Crystal	Space group	System	Method	Remark	Result	experimental value
Ga5NP4	I-4	-	PET-OMAD-S (machine-learned potential)	without LO-TO splitting	highest optical phonon frequency at Γ 522 cm-1	-
Ca3Ni2Cu2P4	P-3m1	-	DFT-r2SCAN	-	absorption cross section per particle volume (C_abs/V) for a small sphere immersed in water, 400 to 700 nm 19 μm²/μm³; absorption cross section per particle volume (C_abs/V) for a small sphere immersed in water, 700 to 1350 nm 9.3 μm²/μm³	-
Y3Mg3N	Fd-3m	-	DFT-r2SCAN	-	average net Bader charge per Y atom 1.34 e; average net Bader charge per N atom -2.05 e	-
LaAg2BiO2Se2	P4mm	electrons as charge carriers	r2SCAN + spin-orbit coupling	The undoped crystal's own electrons and holes change the coefficient by 10 μV/K or more up to 10¹⁸ per cm³ at 600 K and up to 10¹⁹ at 900 K, and the second set's often at heavier doping and lower temperature too. Those values hang on the gap, and on giving electrons and holes the same relaxation time. r2SCAN usually makes a gap too narrow. HSE06 gives these bands a gap of 0.92 eV	Seebeck coefficient S at T = 900 K and doping concentration 1e+18 cm⁻³ -231 μV K⁻¹; Seebeck coefficient S at T = 900 K and doping concentration 1e+19 cm⁻³ -245 μV K⁻¹; Seebeck coefficient S at T = 900 K and doping concentration 1e+20 cm⁻³ -109 μV K⁻¹	-
BaAl2(P2O7)2	P-1	magnesium at the aluminum position	r2SCAN with HSE06 band edges	further charges may be stable	unpaired electron number in the q = 0 state 1; unpaired electron number in the q = -1 state 0.00	-
BaPb3Te4	Cmmm	-	DFT-r2SCAN	-	volume 37.2 Å^3/atom	-
C10H8CdCl2N2	Pban	-	r2SCAN+rVV10	-	volume 11.4 Å^3/atom	volume = 11.69 Å³/atom (120 K, diffraction)
Sc3RuPt2Ge3	Amm2	-	DFT-r2SCAN	-	average net Bader charge per Sc atom 1.61 e; average net Bader charge per Ru atom -0.70 e; average net Bader charge per Pt atom -1.22 e; average net Bader charge per Ge atom -0.56 e	-